tetragonal PdO (P42/mmc): calculated and measured properties

Cohesive energy. Calculations give 3.58 eV/atom with the RPA on formation and cohesion (on r²SCAN's orbitals), 4.24 eV/atom with r²SCAN+rVV10, 3.87 eV/atom with DFT-PBE and 4.06 eV/atom with DFT-r2SCAN. Experiment gives 741 kJ/mol, or 3.84 eV per atom (heats of formation).

Band gap. Calculations give 0.90 eV with DFT-HSE06, 0.00 eV with DFT (LDA), 0.00 eV with TASK, 0.00 eV with DFT-PBE, 0.00 eV with r²SCAN+rVV10, 0.00 eV with DFT-PBEsol, 0.00 eV with optB86b-vdW, 0.00 eV with DFT-r2SCAN, 0.00 eV with AM05, 0.00 eV with SCAN+rVV10, 0.85 eV with HSE06 with spin-orbit coupling, 0.00 eV with PBEsol+DMFT, 0.00 eV with revPBE and 1.67 eV with PBE0. Measurements give 1.0 eV, 0.6 eV (optical gap, 298 K, diffuse reflectance) and 0.8 eV.

Volume. Calculations give 13.08 Å³/atom with SevenNet-0 (machine-learned potential), 12.98 Å³/atom with MACE-MPA-0 (machine-learned potential), 12.35 Å³/atom with PET-MAD-S 1.6+D3(BJ) (machine-learned potential), 12.86 Å³/atom with PET-OMat-S (machine-learned potential), 12.29 Å³/atom with DFT-PBEsol, 12.57 Å³/atom with optB86b-vdW, 11.97 Å³/atom with DFT (LDA), 12.41 Å³/atom with SCAN, 12.37 Å³/atom with DFT-HSE06, 12.95 Å³/atom with DFT-PBE, 12.36 Å³/atom with r²SCAN+rVV10, 12.53 Å³/atom with DFT-r2SCAN, 12.31 Å³/atom with PET-OMAD-S (machine-learned potential) and 12.38 Å³/atom with OFR2. Experiment gives 12.23 Å³/atom (diffraction).

Density. Calculations give 8.21 g/cm³ with r²SCAN+rVV10, 8.13 g/cm³ with DFT-r2SCAN, 8.271 g/cm³ with DFT-PBEsol, 7.88 g/cm³ with DFT-PBE and 8.21 g/cm³ with DFT-HSE06. Experiment gives 8.3 g/cm³ (tetragonal, 298 K) and 8.31 g/cm³.

Lattice constant a. Calculations give 3.034 Å with DFT-PBEsol, 3.088 Å with DFT-PBE and 3.056 Å with DFT-r2SCAN. Measurements give 3.036 Å (0% H2O end of hydrated oxide series, X-ray diffraction).

Lattice constant c. Calculations give 5.407 Å with DFT-PBE, 5.341 Å with DFT-PBEsol and 5.371 Å with DFT-r2SCAN. In the lab it is 5.325 Å (tetragonal).

Formation energy. Calculations give -0.576 eV/atom with MACE-MPA-0 (machine-learned potential), -0.623 eV/atom with r²SCAN+rVV10, -0.55 eV/atom with DFT-HSE06, -0.451 eV/atom with DFT-PBE, -0.586 eV/atom with DFT-r2SCAN and -0.56 eV/atom with the RPA on formation and cohesion (on r²SCAN's orbitals). Experiment gives -27.37 kcal/mol, or -0.5934 eV/atom (formation enthalpy), -115.5 kJ/mol, or -0.5985 eV/atom (formation enthalpy, 298.15 K), -27.6 kcal/mol, or -0.598 eV/atom (formation enthalpy, 298 K) and -120 kJ/mol, or -0.6 eV/atom (formation enthalpy).

Heat capacity at 300 K. Calculations give 38.88 J/(K mol PdO) with PET-OMAD-S (machine-learned potential), 38.48 J/(K mol PdO) with DFT-PBEsol, 39.2 J/(K mol PdO) with PBEsol, quasi-harmonic to first order, at constant pressure, 38.48 J/(K mol PdO) with DFT-r2SCAN and 39.66 J/(K mol PdO) with DFT-PBE. Experiment gives 31.4 J/(mol K) (heat capacity, 298 K), 7.53 cal/(mol K) (heat capacity, 298 K), 31.38 J/(mol K) (heat capacity, 298.15 K) and 7.44 cal/(mol K) (heat capacity, 291 K).

Highest zone-center phonon (calculated without LO-TO splitting). Calculations give 561.1 cm⁻¹ with DFT-PBE, 439.8 cm⁻¹ with SevenNet-0 (machine-learned potential), 623.2 cm⁻¹ with PET-OMAD-S (machine-learned potential), 594.5 cm⁻¹ with AM05, 544.1 cm⁻¹ with RPBE, 632.8 cm⁻¹ with DFT (LDA), 650.7 cm⁻¹ with PET-MAD-S 1.6+D3(BJ) (machine-learned potential), 606.3 cm⁻¹ with DFT-r2SCAN, 604.3 cm⁻¹ with PET-OMat-S (machine-learned potential) and 600.8 cm⁻¹ with DFT-PBEsol. In the lab it is 651 cm⁻¹ (B1g, highest of Raman-active modes only, Raman scattering).

Entropy at 300 K. Calculations give 40.7 J/(K mol PdO) with DFT-PBEsol, 40.6 J/(K mol PdO) with DFT-r2SCAN, 42.64 J/(K mol PdO) with DFT-PBE and 41.6 J/(K mol PdO) with PET-OMAD-S (machine-learned potential). Measurements give 39.3 J/(mol K) (standard entropy, 298 K), 38.9 J/(mol K) (standard entropy, 298.15 K), 39.33 J/(mol K) (standard entropy, 298 K) and 39.58 J/(mol K) (standard entropy, 298.15 K, adiabatic calorimetry).